Computed values

crystal & symmetry & system & theory & remark & result & expt. \\
\hline
RbCdInCl$_{6}$ & P312, No. 149 & - & HLE17 & doubtful & hole conductivity effective mass (directional harmonic mean) 4.788 m₀ & - \\
CoCu$_{2}$ & P$\bar{6}$2m, No. 189 & - & PET-OMat-S (machine-learned potential) & - & polycrystalline shear modulus in the Voigt-Reuss-Hill approximation 40.51 GPa; E$_{Hill}$ 111.7 GPa; elastic stiffness constant C$_{11}$ 249.8 GPa; elastic stiffness constant C$_{12}$ 119.8 GPa; elastic stiffness constant C$_{13}$ 86.05 GPa; elastic stiffness constant C$_{33}$ 303.8 GPa & - \\
Ta$_{2}$RuPd & P4/mmm, No. 123 & - & r2SCAN & - & PDOS(E$_{F}$) of tantalum 5d orbitals per eV per atom of Ta 0.88; PDOS(E$_{F}$) of ruthenium 4d orbitals per eV per atom of Ru 0.51; PDOS(E$_{F}$) of palladium 4d orbitals per eV per atom of Pd 0.25 & - \\
SrCu(SO4)2 & P-1 & - & r2SCAN & - & elastic stiffness C44 30.0 GPa; elastic stiffness C55 39.4 GPa; elastic stiffness C66 40.0 GPa; elastic stiffness C14 -12.2 GPa; elastic stiffness C15 -2.6 GPa; elastic stiffness C16 6.8 GPa & - \\
MgRuSbO6 & P42nm & - & r2SCAN & - & absolute local spin moment on Ru including SOC 1.55 μB & - \\
PbOsF$_{6}$ & P$\bar{1}$, No. 2 & - & r²SCAN shifted to the HSE06 gap & - & 589 nm refractive index along an indicatrix axis inclined at 27° to a 1.70; refractive index at 589 nm at 17° to the c axis 1.76; index of refraction at 589 nm along a principal axis tilted 15° from b 1.81 & - \\
Co$_{3}$NiN & Pm$\bar{3}$m, No. 221 & - & r2SCAN & - & principal component of the electric field gradient at the cobalt site -0.64 ×10²¹ V/m²; cobalt electric field gradient (EFG) asymmetry parameter 0.00; absolute value of eQV_zz/h at the cobalt nucleus 6.50 MHz; highest ν$_{NQR}$(Co) 1.39 MHz; principal component of the electric field gradient at the nickel site 0.00 ×10²¹ V/m²; principal component of the electric field gradient at the nitrogen site 0.00 ×10²¹ V/m² & - \\
Li$_{2}$Ta$_{3}$N$_{5}$ & C2/m, No. 12 & - & r2SCAN & - & tantalum 5d occupation number per atom 2.9; centroid of the occupied Ta 5d PDOS (E$_{F}$ = 0) -5.19 eV; nitrogen 2p occupation number per atom 4.3; centroid of the occupied N 2p PDOS (E$_{F}$ = 0) -4.95 eV & - \\
YAuAl$_{2}$ & Cmcm, No. 63 & - & r2SCAN & - & 450 nm reflectance 57 %; 550 nm reflectance 58 %; 633 nm reflectance 55 %; 650 nm reflectance 55 % & - \\
Fr$_{2}$VCl$_{6}$ & I4/mmm, No. 139 & - & r²SCAN+U+rVV10 & - & formation energy relative to the convex hull 0.0 meV atom⁻¹; D$_{calc}$ 4.34 g/cc; formation energy E$_{f}$ calculated with spin–orbit coupling (SOC) -1.798 eV per atom & - \\
Ca$_{2}$PdGe$_{3}$ & Fmmm, No. 69 & - & r2SCAN & - & shortest Pd–Ge distance 2.43 Å; shortest Ca–Ge distance 3.21 Å; shortest Ca–Pd distance 3.22 Å & - \\
BaCdSbF & P4/nmm, No. 129 & - & derived from HSE06 and from an estimate of the branch point (r²SCAN+rVV10) & - & shifted branch-point energy relative to the valence band maximum -0.207 eV & - \\
K$_{2}$CuNbSe$_{4}$ & Fddd, No. 70 & - & r²SCAN with spin–orbit coupling & - & S$_{undoped}$(900 K) 30 uV/K & - \\
Ho$_{3}$AlC & Pm$\bar{3}$m, No. 221 & mobile holes (h⁺) & HSE06 & - & maximum power factor divided by relaxation time at 300 K 4.8 ×10¹⁰ W/(m K² s); maximum power factor divided by relaxation time at 600 K 19 ×10¹⁰ W/(m K² s); maximum power factor divided by relaxation time at 900 K 28 ×10¹⁰ W/(m K² s) & - \\
Pa$_{4}$OsRh$_{3}$ & Pmm2, No. 25 & - & r2SCAN & - & plasma frequency ω$_{p}$ 4.23 eV; v$_{F}$,rms 3.63 ×10⁵ m/s; ρ$_{0}$ × λ 11.0 ×10⁻¹⁶ Ω m²; ω$_{p}$,min 3.08 eV; Drude plasma energy (maximum over directions) 5.00 eV; ρ × λ (best axis) 8.34 ×10⁻¹⁶ Ω m² & - \\
ordered InSb$_{0.25}$P$_{0.75}$ & P$\bar{4}$m2, No. 115 & start: r²SCAN, carriers: holes & G₀W₀@r²SCAN, with spin-orbit coupling where it matters, averaged at 300 K, over all directions & - & avg. m$_{h}$* at the G0W0 level 0.27 m₀ & - \\
SrCa$_{3}$Rh & Pm, No. 6 & - & r2SCAN & - & PDOS(E$_{F}$) of strontium 4d orbitals per eV per atom of Sr 0.62; PDOS(E$_{F}$) of calcium 3d orbitals per eV per atom of Ca 0.37; PDOS(E$_{F}$) of rhodium 4d orbitals per eV per atom of Rh 0.21 & - \\
AgZn$_{2}$InTe$_{4}$ & I$\bar{4}$2m, No. 121 & $\mathrm{Li_{Zn}}$ center & HSE06 & - & (0/-1) thermodynamic transition level above the valence band edge 0.05 eV; (0/-1) thermodynamic transition level below the conduction band edge 1.48 eV & - \\
Ni$_{81}$P$_{19}$ glass & - & - & r2SCAN & a learned potential made the glass & harmonic phonon specific heat at 500 K 0.450 J/g·K; harmonic phonon specific heat at 600 K 0.455 J/g·K & - \\
amorphous SiO$_{2}$/HfO$_{2}$ with a mixed-oxide dipole layer (50% Lu, 50% V) & - & - & r2SCAN & a learned potential made the glass & threshold voltage shift -0.132 V; added stack thickness Δt 3.03 Å; energy per cation relative to the crystalline oxide -0.055 eV & - \\
MgHg$_{6}$Se$_{6}$Te & R3m, No. 160 & - & PBEsol & - & softest optical mode frequency at q = 0 (negative if unstable) 13.40 1/cm; average lattice thermal conductivity at 300 K 1.088 W m-1 K-1; κ$_{L}$ (⊥ c, 300 K) 1.146 W m-1 K-1; κ$_{L}$ along the c axis at 300 K 0.973 W m-1 K-1; mean κ$_{lat}$ of the monoisotopic crystal at T = 300 K 1.093 W m-1 K-1 & - \\
tetragonal KN3 & I4/mcm & - & PET-OMAD-S (machine-learned potential) & - & cell volume per atom 16.2 Å^3/atom & volume 16.62 Å³/atom (diffraction) \\
Ba$_{3}$Pd$_{4}$In$_{4}$ & I$\bar{4}$3m, No. 217 & - & r2SCAN & - & PDOS(E$_{F}$) of barium 5d orbitals per eV per atom of Ba 0.46; PDOS(E$_{F}$) of palladium 4d orbitals per eV per atom of Pd 0.17; PDOS(E$_{F}$) of indium 5s orbitals per eV per atom of In 0.057; PDOS(E$_{F}$) of indium 5p orbitals per eV per atom of In 0.68 & - \\
Rb2Ce2Fe4O9 & Cmmm & - & r²SCAN+U & - & electron DOS mass m$_{de}$ 2.8 m₀; N$_{C}$ (300 K) 1.2e+20 cm^-3; spacing of the two lowest conduction bands in the spin channel of the CBM 0.37 eV; m$_{h}$* (DOS) 25 m₀; effective density of states for holes at T = 300 K 3.1e+21 cm^-3; splitting between the top valence band and the next same-spin band 0.00 eV & - \\
TiNb4In & Cmmm & (100) surface & r2SCAN & - & surface energy per unit area 2.11 J/m² & - \\
Fe$_{7}$Ge & I4/mmm, No. 139 & - & PBEsol+SOC & - & net magnetization 1.99 μ_B/atom & - \\
Cu$_{4}$HfS$_{4}$ & I$\bar{4}$2m, No. 121 & - & r2SCAN & - & largest squared electromechanical coupling factor for thickness-shear vibration 0.1 %; largest effective transverse piezoelectric coefficient of a clamped film 0.12 C/m2; maximum energy harvesting figure of merit 0.2 GPa & - \\
maricite-type AgMgVO$_{4}$ & - & $\mathrm{H_{i}}$ center & r²SCAN with HSE06 band edges & - & number of unpaired electrons (q = +1) 0.00; number of unpaired electrons (q = 0) 1; number of unpaired electrons (q = -1) 0.00 & - \\
Mg2CdZn2Te5 & I-4m2 & (100) surface, ending in Mg2CdZn2Te5 over Mg2CdZn2Te5 & r²SCAN+rVV10 & - & surface energy per unit area 0.43 J/m² & - \\
TiB & Pnma, No. 62 & - & PBEsol+DMFT & - & largest long-lived d-shell local moment in the paramagnetic state 0.120 μB; max. d-shell μ$_{inst}$ 1.575 μB; quasiparticle mass enhancement 1/Z 1.144 & - \\
Na3NbS2Se2 & Fmm2 & - & OFR2 & - & electron effective mass 1.57 m₀ & - \\
ordered Ta$_{0.375}$Nb$_{0.625}$ & P4/mmm, No. 123 & - & r2SCAN & - & hyperbolic spectral bandwidth Δ(ħω) 0.00 eV; average interband ε₂ between 800 and 2500 nm 9.2 & - \\